monoclinic Al2Ba3Cu2F16 in P2_1, No. 4
functional: r²SCAN
energy above hull: 0.0 meV/atom
cohesive energy: 5.04 eV/atom
density: 4.82 g/cm³

Bi2O2S in P-3m1, holes
functional: HSE06 with spin–orbit coupling
highest power factor over relaxation time (300 K): 23 ×10¹⁰ W/(m K² s)
highest power factor over relaxation time (600 K): 58 ×10¹⁰ W/(m K² s)
highest power factor over relaxation time (900 K): 82 ×10¹⁰ W/(m K² s)

rhombohedral GaGeS in R-3m, No. 166
functional: r²SCAN+rVV10
bulk modulus: 42 GPa

KTaN2 in I-42d
functional: HSE06
calculated band gap: 3.65 eV
measured: KTaN2 (Pbca): band gap 2.5 eV (powder, diffuse reflectance)

NbPt2Se4Te2 in Cm, +1% uniaxial strain along [010]
functional: LDA
calculated band gap: 0.00 eV

hexagonal GeLuZn in P6_3/mmc, No. 194, on the lattice of LaZnGe
functional: HSE06
calculated band gap: 0.00 eV

monoclinic Zn(C2H3O2)2·2H2O in C2/c, No. 15
functional: HSE06
calculated least direct gap: 7.00 eV

Li3Sr2IrO6 in P-1
functional: r²SCAN
electron density of states mass: 17 m_e
effective density of conduction states at 300 K: 1.7e+21 per cm³
distance to the next conduction band of its spin: 0.03 eV
hole mass: 19 m_e
hole density of states mass: 16 m_e
effective density of valence states at 300 K: 1.6e+21 per cm³

monoclinic MnNa3Np2Se6 in C2/m, No. 12
functional: r²SCAN+rVV10
electron mass (along a): 3.5 m_e
electron mass (along b): 4.3 m_e
electron mass (normal to the ab plane): 42 m_e

rhombohedral Cl3Re in R-3m, No. 166
functional: HSE06
calculated least direct gap: 1.56 eV
calculated band gap with spin-orbit coupling: 1.47 eV
calculated least direct gap with spin-orbit coupling: 1.47 eV

monoclinic BaBiRh2Sb in P2_1/m, No. 11
functional: r²SCAN
reflectance (450 nm): 36 %
reflectance (550 nm): 48 %
reflectance (633 nm): 51 %
reflectance (650 nm): 52 %

monoclinic HgMgO3Zn in P2/m, No. 10, +2% uniaxial strain along [001]
functional: r²SCAN
lowest optical phonon at the zone centre (negative if imaginary): 68.29 cm⁻¹
mean electronic relative permittivity: 5.441
long-wavelength refractive index (mean over directions): 2.333

monoclinic BrEuO3Ti in C2/m, No. 12
functional: r²SCAN shifted to the HSE06 gap
refractive index at 589 nm (at 30° from c): 2.17
refractive index at 589 nm (along b): 2.29
refractive index at 589 nm (at 14° from a): 2.32

Pnma MoO3(100) on P4/nmm SnO(001)
functional: r²SCAN+rVV10 with HSE06 band edges
valence offset (film less substrate): -2.58 eV
conduction offset (film less substrate): 0.385 eV

tetragonal Al2MnSi(111) in P4_2/mnm, No. 136, no spin
functional: r²SCAN
surface energy: 1.66 J/m2

orthorhombic OsTaTe4 in Pmn2_1, No. 31
functional: r²SCAN+rVV10
states at Fermi level with spin-orbit coupling: 0.38 per eV per atom

B33 HfPt(021) in Cmcm, No. 63, Pt-terminated, with Hf beneath
functional: r²SCAN
outer atoms move out from slab middle (Pt): -0.24 Å

β-MgMoO4, H_i center
functional: r²SCAN with HSE06 band edges
zero phonon line (hole capture at charge 0): 3.62 eV
relaxation energy (hole capture at charge 0): 0.98 eV
mean phonon energy (hole capture at charge 0): 83 meV
lower bound on the Huang Rhys factor (hole capture at charge 0): 11.9
classical barrier to nonradiative capture (hole capture at charge 0): 1.78 eV
emission peak if radiative (hole capture at charge 0): 2.64 eV

Li2Ba3NpO6 in C2/m
functional: r²SCAN
volume: 18.4 Å³/atom

trigonal InO6TeY in P-31c, No. 163, at 600 K
functional: r²SCAN
frequency below which heat is carried (50%): 61 cm-1
frequency below which heat is carried (90%): 171 cm-1

orthorhombic Li2O3Sn in Cmc2_1, No. 36
functional: PET-MAD-S 1.6 (machine-learned potential)
volume: 11.9 Å³/atom

NiAg40Au15 in P1
functional: r²SCAN
magnetic moment: 0.00 μB/atom

cubic CoPt3Si8(221) in Pm-3m, No. 221, no spin
functional: LDA
surface energy: 1.31 J/m2

Ti5Pt6Cu in Immm
functional: r²SCAN
volume: 15.0 Å³/atom